the iron gallium germanide FeGaGe (space group I4mm, #107) was studied in r2SCAN, where its average volume per atom equals 13.6 Å^3/atom.
Within r2SCAN, the titanium nickel germanide TiNi15Ge4 (space group P4/mmm, #123) is found to have an average volume per atom of 11.1 Å^3/atom.
intermetallic CoZn5 (space group R32, #155) was studied in r2SCAN, where its average volume per atom equals 12.9 Å^3/atom.
the rhodium rhenium arsenide Rh3ReAs4 (space group Pm, #6) was studied in PBEsol, where its average volume per atom equals 15.4 Å^3/atom.
Cs2SiS3 (space group C2/m, #12) was studied in r2SCAN, where its average volume per atom equals 33.7 Å^3/atom.
Within r2SCAN+D3(BJ), the lithium sulfide LiS8 (space group P-1, #2) (under an applied pressure of 6 GPa) is found to have an average volume per atom of 17.8 Å^3/atom.
Ag2ZnSiO4 (space group Pc, #7) (-1% strain applied along the [001] axis) was studied in SG4, where its average volume per atom equals 12.8 Å^3/atom. As measured, unstrained Ag2ZnSiO4 (Pc) has a volume of 12.98 Å³/atom (diffraction).
FeB-type HfSi was studied in PET-OMAD-S (machine-learned potential), where its average volume per atom equals 16.7 Å^3/atom. As measured, HfSi (Pnma) has a volume of 16.97 Å³/atom (diffraction).
the thallium scandium nitride Tl2Sc7N6 (space group P6_3/mmc, #194) was studied in r2SCAN+rVV10, where its average volume per atom equals 13.8 Å^3/atom.
Within PBEsol+D3, ordered SrAuP0.5As0.5 (space group P-6m2, #187) (-1.2% strain applied along the [11-20] axis) is found to have an average volume per atom of 22.7 Å^3/atom.
Within r2SCAN+rVV10, K10Sn(PO4)4 (space group P1, #1) is found to have an average volume per atom of 16.6 Å^3/atom.
ordered Ba0.25Sr0.25Ca0.5Cl2 (space group P2/m, #10) was studied in r2SCAN+rVV10, where its average volume per atom equals 30.7 Å^3/atom.
Within r2SCAN+D3(BJ), BiSbTe3 (space group P2/m, #10) (under an applied pressure of 1.5 GPa) is found to have an average volume per atom of 32.5 Å^3/atom.
Within r2SCAN, PuCuAsF (space group P4/nmm) is found to have an average volume per atom of 16.5 Å^3/atom.
C4H6N8O4 (space group Fdd2) was studied in r2SCAN+rVV10, where its average volume per atom equals 9.0 Å^3/atom. Experimentally, it has a volume of 9.44 Å³/atom (295 K, diffraction).
Within r2SCAN, the beryllium zinc arsenide BeZn8As6 (space group Pmma, #51) is found to have an average volume per atom of 19.8 Å^3/atom.
Within r2SCAN+rVV10, Sn2SbTe2 (space group R-3m, #166) is found to have an average volume per atom of 32.3 Å^3/atom.
Within r2SCAN+U+rVV10, the silver manganese bromide Ag2Mn3Br8 (space group R-3m, #166) is found to have an average volume per atom of 26.8 Å^3/atom.
ordered ZrS0.5Se0.5Te (space group P3m1, #156) (under an applied pressure of 1 GPa) was studied in r2SCAN+D3(BJ), where its average volume per atom equals 26.6 Å^3/atom.
Within r2SCAN, SrGeNb2O8 (space group C2/m, #12) ((001) biaxial strain, ε = -1%) is found to have an average volume per atom of 14.8 Å^3/atom.
Within SevenNet-l3i5 (machine-learned potential), intermetallic Mg2CoAl (space group P6_3/mmc, #194) is found to have an average volume per atom of 16.8 Å^3/atom.
the rubidium sodium thallium chloride Rb2NaTl3Cl6 (space group C2/m, #12) was studied in r2SCAN+rVV10, where its average volume per atom equals 31.1 Å^3/atom.
Within r2SCAN, intermetallic FeNiAl12 (space group Amm2, #38) is found to have an average volume per atom of 14.8 Å^3/atom.
MgGa2SiN4 (space group I-42m, #121) was studied in r2SCAN, where its average volume per atom equals 11.0 Å^3/atom.
Within PET-OMat-S (machine-learned potential), ordered HgSe0.25S0.75 (space group Amm2, #38) is found to have an average volume per atom of 29.4 Å^3/atom.
intermetallic Sc4Zr (space group I4/m, #87) was studied in BEEF-vdW, where its average volume per atom equals 23.9 Å^3/atom.
the magnesium ruthenium oxide Mg2RuO4 (space group P4_122, #91) was studied in r2SCAN, where its average volume per atom equals 10.8 Å^3/atom.
Within r2SCAN, intermetallic YCuIn2 (space group I4/mmm, #139) is found to have an average volume per atom of 21.4 Å^3/atom.
Within r2SCAN, BeZnSi2As4 (space group I-4, #82) is found to have an average volume per atom of 20.2 Å^3/atom.
C4H12Br4CuN2 (space group C2/c, #15) (under an applied pressure of 12 GPa) was studied in r2SCAN+D4, where its average volume per atom equals 8.9 Å^3/atom.
Within r2SCAN+rVV10, defect chalcopyrite HgIn2Se4 is found to have an average volume per atom of 28.6 Å^3/atom. Experiment gives HgIn2Se4 (I-4) a volume of 28.00 Å³/atom (diffraction).
Within LDA, Cs2AuCl (space group P4/mmm) is found to have an average volume per atom of 30.9 Å^3/atom.